Calculated properties

[DFT (LDA)] Cs5AuO2Se (P4/mmm): E_f = -1.17 eV/atom
[DFT-r2SCAN] MgNi2Al2 (P4/mbm): E_f = -0.46 eV/atom
[r2SCAN+rVV10] Mg3ZnSe4 (Pmn21): E_f = -1.29 eV/atom
[DFT-r2SCAN] lanthanum trialuminide (Cmcm): E_f = -0.47 eV/atom; vs experiment: LaAl3 (P63/mmc): formation enthalpy -176 kJ/mol, or -0.456 eV/atom (powder, direct calorimetry)
[r2SCAN+rVV10] Ba5SiSb2 (Pnma): E_f = -1.02 eV/atom
[DFT-r2SCAN] Mg3CuZn2 (P4/mmm): E_f = -0.07 eV/atom
[r2SCAN+rVV10] C8H5F2N3S (P21/c): E_f = -0.18 eV/atom
[DFT-r2SCAN] K3SbO4 (P2/c): E_f = -1.70 eV/atom
[PET-OMat-S (machine-learned potential)] TaSi4C5 (Cm): E_f = 0.59 eV/atom
[r2SCAN+D3(BJ)] C6H12Te2 (P-1): E_f = -0.04 eV/atom
[DFT-r2SCAN] IrNiP (P4/nmm): E_f = -0.43 eV/atom
[r2SCAN+U] Yb2RhWO6 (C2/m): E_f = -2.51 eV/atom